a hybrid's calculation of manganese's light (HSE06 ΔSCF on r²SCAN+U's structure, scaled to measurement) gives normal spinel MgIn2S4 an emission energy Eem of Mn²⁺ of 2.2 eV.